Task: estimate the r2SCAN result for Ru₃TiHf₂ (P4/mmm, No. 123).
Answer: interband ε2 at 3 eV 24 and interband ε2 at 5 eV 16

Q: What does GW (G₀W₀@r2SCAN) give for chalcopyrite GaCuSe₂ (I4̄2d, No. 122)?
A: The quasiparticle weight at the valence band maximum is 0.69 and the quasiparticle renormalization factor Z at the CBM is 0.76.

Q: What does r2SCAN+rVV10 give for Cu₂KFr₂Cl₆ (C2/m, No. 12)?
A: The Vzz(Cu) is -3.39 ×10²¹ V/m², the asymmetry parameter of the electric field gradient at Cu is 0.33, the Cu NQCC (absolute value) is 18.0 MHz and the Cu NQR frequency ν_NQR (highest line) is 9.18 MHz.

In experiments on Al2Bi2Ag2S3Cl8 (P-62c), the band gap is 2.2 eV (powder, diffuse reflectance).
Q: What does HSE06 give for Al₂Bi₂Ag₂S₃Cl₈ (P6̄2c, No. 190)?
A: The computed direct band gap is 2.82 eV, the computed fundamental gap including spin–orbit effects is 2.07 eV and the computed spin-orbit-corrected direct band-gap energy is 2.07 eV.

Q: What does r2SCAN+SOC give for As₄Se₃ (R3̄m, No. 166) (remark: The undoped crystal's own electrons and holes change the coefficient by 10 μV/K or more up to 10¹⁹ per cm³ at 300 K, up to 10²⁰ at 600 K and up to 10²⁰ at 900 K, and the second set's often at heavier doping and lower temperature too. Those values, of which some even have their sign reversed, hang on the gap, and on giving electrons and holes the same relaxation time. r2SCAN usually makes a gap too narrow. HSE06 gives these bands a gap of 0.14 eV)?
A: The intrinsic thermopower at 300 K with a scattering rate proportional to the density of states is 109 μV/K, the intrinsic thermopower at 600 K with a scattering rate proportional to the density of states is 66 μV/K and the intrinsic thermopower at 900 K with a scattering rate proportional to the density of states is 51 μV/K.

Q: What does r2SCAN+U give for MoSr₂K₃O₆ (C2/m, No. 12)?
A: The K 3p orbital occupancy per atom is 5.9, the centroid of the occupied K 3p PDOS (E_VBM = 0) is -14.13 eV, the Mo 4d orbital occupancy per atom is 3.5, the centroid of the occupied Mo 4d PDOS (E_VBM = 0) is -4.44 eV, the O 2p orbital occupancy per atom is 5.2 and the centroid of the occupied O 2p PDOS (E_VBM = 0) is -2.95 eV.

Task: estimate the r2SCAN+rVV10 with HSE06 band edges result for B3 beryllium telluride (110) with an orthorhombic calcium stannate (001) overlayer.
Answer: valence band offset ΔEv (positive if lower in BeTe) -2.68 eV and conduction band offset ΔEc (positive if lower in BeTe) -0.856 eV

Task: estimate the LDA result for Sn₅SSe₅Te₄ (P3m1, No. 156) (+1% equibiaxial strain in (0001)).
Answer: N(E) within ~0.4 eV of EF 0.316 states/eV per atom

Q: What does r2SCAN give for the (111) surface of PdIn2 (Fm-3m)?
A: The E_surf is 0.82 J/m^2.

Q: What does r2SCAN give for TlCuZrS3 (Cmcm)?
A: The first-neighbor distance r(Cu–S) is 2.28 angstrom, the first-neighbor distance r(Zr–S) is 2.59 angstrom and the first-neighbor distance r(Tl–S) is 3.20 angstrom.

Task: estimate the r2SCAN result for SnNi₆S₂ (I4mm, No. 107).
Answer: computed fundamental gap including spin–orbit effects 0.00 eV

Task: estimate the LDA result for Ag2HgSiS3Se (Cm) (remark: doubtful: the gap is so narrow that the bands may be inverted).
Answer: conduction-band effective mass 0.11 m0